r2SCAN gives Ta₃Co₅B₂ (space group P4/mbm, no. 127) a V/N of 11.5 Å^3/atom.
PET-OMat-S (machine-learned potential) gives CsRbAg2Br6 (space group I-4m2) (remark: doubtful: the cells may differ in a second way, such as a distortion that only some of them made, so their differences needn't come from the stated change) a V/N of 34.2 Å^3/atom.
r2SCAN gives TaNb12Al3 (space group Pmmm) a V/N of 17.6 Å^3/atom.
As measured, In2O3 (R-3c) has a volume of 12.61 Å³/atom (diffraction). HSE06 predicts that corundum-type In₂O₃ has a V/N of 12.7 Å^3/atom.
MACE-MPA-0 (machine-learned potential) predicts that FePtAl (space group P63/mmc) has a V/N of 14.1 Å^3/atom.
r2SCAN+rVV10 gives Tl₅Pb₂Cd₆Te₅F₁₁ (space group P4̄m2, no. 115) (treated as non-magnetic) a V/N of 24.0 Å^3/atom.
r2SCAN+U predicts that Y7Cu16WO32 (space group P1) has a V/N of 10.7 Å^3/atom.
MACE-MPA-0 (machine-learned potential) gives HfSn3S5Se3 (space group R3m) a V/N of 25.3 Å^3/atom.
r2SCAN+rVV10 predicts that AgMg₂InTe₄ (space group I4̄2m, no. 121) has a V/N of 33.4 Å^3/atom.
r2SCAN predicts that Mg₄Pd₇Au (space group P1̄, no. 2) has a V/N of 15.7 Å^3/atom.
As measured, MgSc2S4 (Fd-3m) has a volume of 21.43 Å³/atom (diffraction). r2SCAN predicts that MgSc2S4 (space group Fd-3m) has a V/N of 21.6 Å^3/atom.
r2SCAN gives La2MgIr3Ge4 (space group P-4m2) a V/N of 19.5 Å^3/atom.